Computed values

Q: What does r2SCAN+U give for CoZnK₂F₆ (Fm-3m)?
A: The mean local plus induced spin moment per Co atom is 3 μB.

Task: estimate the r2SCAN result for SnPdRhMg (F-43m).
Answer: bulk modulus K 145 GPa

Q: What does r2SCAN+rVV10 give for Rb2TaSBr5 (I4mm)?
A: The shear modulus is 9.2 GPa, the Young's modulus E is 23.6 GPa, the Poisson's ratio is 0.28, the ρ_calc is 4.64 g cm⁻³, the incompressibility K is 17.5 GPa and the universal anisotropy factor AU is 0.92.

Q: What does r2SCAN+rVV10 give for rhenium diboride-structured ReB₂(11−20) covered by Cr(110) (remark: this method failed its lab check)?
A: The ideal work of separation (W_sep) is 5.06 J m⁻², the work of adhesion (limited to the metal's work of cohesion) is 5.06 J m⁻² and the θc is 52 °.

Q: What does r2SCAN give for Pt2AuIn2 (Immm)?
A: The number of 5p electrons per indium atom in filled states is 2.1 and the barycentre of the filled part of the In 5p band referenced to the Fermi energy is -4.12 eV.

Task: estimate the PBE0 result for the S–N complex (S_{O}–Nᵢ) in monoclinic hafnium oxide (P2₁/c) (remark: S_O–N_i(+3) can rearrange into a lower defect; S_O–N_i can rearrange into a lower defect; a level of S_O–N_i may be missing).
Answer: metastable transition level ε(4+/3+) measured from the VBM 1.49 eV

Q: What does r2SCAN give for PdCaSi (P2₁/c)?
A: The Drude plasma frequency is 2.9 eV, the root-mean-square Fermi velocity is 0.41 ×10⁶ m/s, the ħω_ln is 14 meV, the ħω̄_2 is 20 meV, the λ⟨(ħω)²⟩ is 210 meV² and the phonon energy at 50% of the integrated e-ph coupling strength λ is 13 meV.

Q: What does HSE06 give for RhKF₆ (R-3)?
A: The theoretical energy band gap is 1.85 eV.

Q: What does r2SCAN give for CuAu-ordered Ga₀.₅Al₀.₅N (at 600 K)?
A: The median mean free path Λ of thermal energy carriers is 100 nm, the median phonon group velocity (heat-carrying modes) is 5.0 km/s and the κ-weighted median phonon relaxation time is 21 ps.

Task: estimate the HSE06 result for HgZnO2 (R-3m).
Answer: theoretical energy band gap 2.38 eV

Task: estimate the r2SCAN+rVV10 result for YBaNaCl₆ (P-31c).
Answer: abs(CQ) for Cl 7.46 MHz and highest ν_NQR(Cl) 3.98 MHz

Q: What does PET-OMAD-S+D3(BJ) (machine-learned potential) give for GaIn₅Se₃S₃ (P3m1) (+2.25% biaxial strain in the (0001) plane)?
A: The volume is 25.9 A^3/atom.

Task: estimate the r2SCAN result for B1 calcium oxide (+1.6% uniaxial strain along [110], other dimensions held) (remark: without LO-TO splitting).
Answer: maximum zone-center phonon frequency (no LO-TO splitting) 286 cm^-1
In experiments on unstrained CaO (Fm-3m), the highest zone-centre phonon is 295 cm⁻¹ (infrared dielectric response).

Task: estimate the HSE12 result for ordered CsLaS₀.₅Se₁.₅ (P3m1) (+1.5% biaxial strain in the (0001) plane).
Answer: theoretical minimum direct band gap 3.711 eV

Task: estimate the r2SCAN result for the (0001) facet of HfLu₃Cs₃O₈ (P6₃/m).
Answer: surface ionisation energy 1.96 eV

Task: estimate the r2SCAN result for a random solid solution of RhAl₁₋ₓMnₓ (x = 0.75) (Pm-3m).
Answer: mean Rh–Al NN distance 2.59 Å and mean Rh–Mn NN distance 2.63 Å

Task: estimate the r2SCAN result for Mo₃YB₇ (Pnma).
Answer: unscreened intraband plasma energy 2.85 eV, lowest principal unscreened plasma frequency 2.33 eV, energy of the lowest-lying plasmon 22.07 eV, solar absorptance of an opaque sample 45 %, visible light transmittance of a 10 nm film 21 % and hyperbolic bandwidth 0.00 eV

Q: What does SCAN+rVV10 give for Hf4InGa (Cmmm)?
A: The theoretical energy band gap is 0.00 eV.

Task: estimate the HSE06 result for the (11-20) facet of AlInO₃ (R3c) (7.7 Å film).
Answer: theoretical minimum direct band gap 3.411 eV

Task: estimate the r2SCAN result for GaRb₃F₆ (P-1).
Answer: E above hull 8 meV atom⁻¹, crystal binding energy relative to isolated atoms 4.08 eV/atom and ρ_calc 4.04 g cm⁻³

Task: estimate the r2SCAN+rVV10 result for an atomically thin sheet of SbSe₂ (P-3m1) (2 layers).
Answer: cleavage energy Ecl 0.32 J m⁻²

Q: What does r2SCAN+rVV10 give for C₁₆H₁₄CdN₆ (P2₁/c)?
A: The EFG tensor eigenvalue Vzz for Cd is 10.0 ×10²¹ V/m² and the ηQ(Cd) is 0.20.

Q: What does r2SCAN+U give for Na2VMoO6 (P1)?
A: The largest site-resolved magnetic moment is 0.64 μB, the saturation magnetisation μ_0M_s is 0.00 T and the energy change from FM to the most stable non-FM ordering is -44 meV per magnetic atom.

Q: What does r2SCAN give for the (01-12) facet of ScInB₂O₆ (R-3) (terminated by a half-occupied layer of B₂O₂ over 2 O)?
A: The displacement of surface oxygen atoms away from the middle of the slab is -0.24 Å and the displacement of surface boron atoms away from the middle of the slab is -0.62 Å.